Calculated properties

With PBEsol+DMFT, we obtain for Ni9GeSb2 (space group P4/mmm) an electronic heat capacity coefficient γ of 25.61 mJ/(mol K²).

With PBEsol+DMFT, we obtain for BaPtNiAs2 (space group I-4m2) an electronic heat capacity coefficient γ of 10.295 mJ/(mol K²).

With r²SCAN, we obtain for Sc8SbTe3 (space group Pm) an energy above hull of 0.0 meV/atom, a cohesive energy of 4.39 eV/atom, a states at Fermi level of 0.68 per eV per atom, an unenhanced Sommerfeld coefficient of 19.2 mJ/(mol K²), a density of 5.02 g/cm³ and a formation energy with spin-orbit coupling of -0.916 eV/atom.

Calculations on Bi2NiRhO6 (space group P21/c) with r2SCAN+U yield an energy above hull of 45 meV/atom, a states at Fermi level of 0.24 per eV per atom, an unenhanced Sommerfeld coefficient of 5.7 mJ/(mol K²), a density of 9.30 g/cm³ and a formation energy with spin-orbit coupling of -1.122 eV/atom.

Calculations on Ce2PaUN4 (space group P2/m) with r²SCAN yield an energy above hull of 8 meV/atom, a cohesive energy of 6.57 eV/atom, a states at Fermi level of 0.50 per eV per atom, an unenhanced Sommerfeld coefficient of 9.52 mJ/(mol K²), a density of 10.66 g/cm³ and a formation energy with spin-orbit coupling of -1.726 eV/atom.

With r²SCAN, we obtain for In4Sn5Bi (space group P4/mmm) an energy above hull of 165 meV/atom, a cohesive energy of 2.67 eV/atom, a states at Fermi level of 0.46 per eV per atom, an unenhanced Sommerfeld coefficient of 10.8 mJ/(mol K²), a density of 7.65 g/cm³ and a formation energy with spin-orbit coupling of 0.150 eV/atom.

Calculations on LiCe2NiS5 (space group Cmc21) with r²SCAN yield an energy above hull of 58 meV/atom, a cohesive energy of 4.90 eV/atom, a states at Fermi level of 0.77 per eV per atom, an unenhanced Sommerfeld coefficient of 16.29 mJ/(mol K²) and a density of 4.72 g/cm³.

With r²SCAN, we obtain for Mg4NiCu (space group P4/mcc) an energy above hull of 11 meV/atom, a cohesive energy of 2.67 eV/atom, a states at Fermi level of 0.41 per eV per atom, an unenhanced Sommerfeld coefficient of 5.76 mJ/(mol K²) and a density of 3.50 g/cm³.

Calculations on CuNi2AuIn2 (space group Cmmm) with PBEsol+DMFT yield an electronic heat capacity coefficient γ of 8.748 mJ/(mol K²).

With PET-OMat, by thermodynamic integration, we obtain for Zr2Co3Si5 (space group Ibam) a melting point by a universal potential of 1669 K, a heat of fusion by a universal potential of 285 kJ/mol and a change of volume on melting by a universal potential of 5.8 %.

Calculations on La5GaBi2 (space group Pbam) with r2SCAN+rVV10 yield an energy above hull of 7 meV/atom, a cohesive energy of 4.52 eV/atom, a states at Fermi level of 0.83 per eV per atom, an unenhanced Sommerfeld coefficient of 15.68 mJ/(mol K²), a density of 7.34 g/cm³ and a formation energy with spin-orbit coupling of -0.851 eV/atom.

With r²SCAN, we obtain for Ba3CaRu2O9 (space group P-3m1) a volume at 300 K of 14.16 Å³/atom, a density at 300 K of 6.24 g/cm³, a static bulk modulus of 132 GPa, a bulk modulus at 0 K of 128 GPa, a bulk modulus at 300 K of 124 GPa and a heat capacity at constant pressure at 300 K of 310 J/(mol K). In experiments on Ba3CaRu2O9 (P63/mmc), the volume is 14.60 Å³/atom (diffraction).

Calculations on TiPt3Al5 (space group Imm2) with PBEsol+DMFT yield an electronic heat capacity coefficient γ of 13.860 mJ/(mol K²).

With r2SCAN+rVV10, we obtain for amorphous Sn15Ge21Se64 (remark: a learned potential made the glass) a vibrational entropy at 300 K of 4.98 k_B per atom and a zero-point energy of 26.3 meV/atom.

With r²SCAN, we obtain for anti-CdI2-type Ti2O (space group P-3m1) an energy above hull of 6 meV/atom, a cohesive energy of 6.05 eV/atom, a states at Fermi level of 0.31 per eV per atom, an unenhanced Sommerfeld coefficient of 2.19 mJ/(mol K²) and a density of 5.11 g/cm³. In experiments on it, the density is 5 g/cm³ (hexagonal, X-ray density).

With harmonic phonons (r2SCAN+U, with PBEsol+U's Born charges), we obtain for K3Ni2O4 (space group Cmcm) a ratio of the lowest phonon gap's upper edge to its lower (1 if there is no gap) by r2SCAN+U of 1.06, a zero-point energy by r2SCAN+U of 54.9 meV per atom, a vibrational entropy at 298 K by r2SCAN+U of 223.2 J/(mol K) and a harmonic heat capacity at 298 K by r2SCAN+U of 183.6 J/(mol K).

With r²SCAN, we obtain for Y2AgSi (space group Amm2) an energy above hull of 42 meV/atom, a cohesive energy of 4.53 eV/atom, a states at Fermi level of 0.51 per eV per atom, an unenhanced Sommerfeld coefficient of 4.76 mJ/(mol K²) and a density of 5.47 g/cm³.

With r²SCAN, we obtain for TaWCr2 (space group Fm-3m) a lowest optical phonon at the zone centre (negative if imaginary) of 174.6 cm⁻¹, a mean linear thermal expansion coefficient at 300 K of 5.451 10⁻⁶/K, a mean Grüneisen parameter at 300 K of 1.619, a heat capacity at constant pressure at 300 K of 93.28 J/(mol K) and an entropy at 298.15 K of 111.36 J/(mol K).

With r2SCAN, quasi-harmonic to first order, at constant pressure, with the electrons' part, if any, we obtain for Re4Al3 (space group P4/nmm) a heat capacity at constant pressure at 300 K by r2SCAN of 158.2 J/(mol K).

Calculations on AgPd6Se8 (space group R-3) with r²SCAN yield an energy above hull of 106 meV/atom, a cohesive energy of 3.42 eV/atom, a states at Fermi level of 0.51 per eV per atom, an unenhanced Sommerfeld coefficient of 17.8 mJ/(mol K²) and a density of 7.29 g/cm³.

Calculations on D022 HfAl3 with r2SCAN, harmonic yield a ratio of the lowest phonon gap's upper edge to its lower (1 if there is no gap) by r2SCAN of 1, a zero-point energy by r2SCAN of 42.3 meV per atom and a vibrational entropy at 298 K by r2SCAN of 104.4 J/(mol K).

Calculations on Co4NiRh2Pt2 (space group C2/m) with r²SCAN yield an energy above hull of 47 meV/atom, a cohesive energy of 5.14 eV/atom, a states at Fermi level of 0.74 per eV per atom, an unenhanced Sommerfeld coefficient of 15.66 mJ/(mol K²), a density of 12.88 g/cm³ and a formation energy with spin-orbit coupling of -0.042 eV/atom.

With r²SCAN, we obtain for AgSiBO4 (space group I-4) a vibrational entropy (50 K) of 9.8 J/(mol K), a vibrational entropy (100 K) of 31.5 J/(mol K), a vibrational entropy (200 K) of 74.2 J/(mol K), a vibrational entropy (298 K) of 111.3 J/(mol K), a vibrational entropy (600 K) of 202.3 J/(mol K) and a vibrational entropy (1000 K) of 282.1 J/(mol K).

With r²SCAN, we obtain for Ni8Pt (space group I4/mmm) an energy above hull of 8 meV/atom, a cohesive energy of 4.80 eV/atom, a states at Fermi level of 1.19 per eV per atom, an unenhanced Sommerfeld coefficient of 25.20 mJ/(mol K²), a density of 11.02 g/cm³ and a formation energy with spin-orbit coupling of -0.030 eV/atom.

With r²SCAN, we obtain for TiTaFe2 (space group P4/mmm) an energy above hull of 31 meV/atom, a cohesive energy of 5.63 eV/atom, a states at Fermi level of 0.54 per eV per atom, an unenhanced Sommerfeld coefficient of 5.08 mJ/(mol K²), a density of 10.25 g/cm³ and a formation energy with spin-orbit coupling of -0.143 eV/atom.

With r²SCAN, we obtain for Zr2Mo4Zn3C3 (space group C2/c) an energy above hull of 24 meV/atom, a cohesive energy of 5.47 eV/atom, a states at Fermi level of 0.47 per eV per atom, an unenhanced Sommerfeld coefficient of 13.3 mJ/(mol K²) and a density of 7.92 g/cm³.

With r²SCAN, we obtain for Zr2Mn2C3 (space group C2/m) an energy above hull of 156 meV/atom, a cohesive energy of 6.26 eV/atom, a states at Fermi level of 0.31 per eV per atom, an unenhanced Sommerfeld coefficient of 5.18 mJ/(mol K²) and a density of 6.48 g/cm³.

Calculations on La4Pt2Au3 (space group P-3m1) with r²SCAN yield an energy above hull of 106 meV/atom, a cohesive energy of 5.11 eV/atom, a states at Fermi level of 0.65 per eV per atom, an unenhanced Sommerfeld coefficient of 13.77 mJ/(mol K²), a density of 11.47 g/cm³ and a formation energy with spin-orbit coupling of -0.948 eV/atom.

Calculations on NpAl2 (space group Fd-3m) with r²SCAN yield an energy above hull of 0.0 meV/atom, a cohesive energy of 4.29 eV/atom, a states at Fermi level of 0.56 per eV per atom, an unenhanced Sommerfeld coefficient of 3.93 mJ/(mol K²), a density of 7.97 g/cm³ and a formation energy with spin-orbit coupling of -0.409 eV/atom. When it is measured, the density is 8.189 g/cm³ (X-ray density).

Calculations on Er3CuGeS7 (space group P63) with r²SCAN yield an isochoric heat capacity (50 K) of 78 J/(mol K), an isochoric heat capacity (100 K) of 163 J/(mol K), an isochoric heat capacity (200 K) of 245 J/(mol K), an isochoric heat capacity (298 K) of 271 J/(mol K), an isochoric heat capacity (600 K) of 292 J/(mol K) and an isochoric heat capacity (1000 K) of 296 J/(mol K).

Calculations on Mg2RhIrO6 (space group R3) with r²SCAN yield an energy above hull of 90 meV/atom, a cohesive energy of 4.99 eV/atom, a states at Fermi level of 0.29 per eV per atom, an unenhanced Sommerfeld coefficient of 6.7 mJ/(mol K²), a density of 7.06 g/cm³ and a formation energy with spin-orbit coupling of -1.705 eV/atom.

Calculations on TaPdGe (space group P-6m2) with PBEsol+DMFT yield an electronic heat capacity coefficient γ of 5.643 mJ/(mol K²).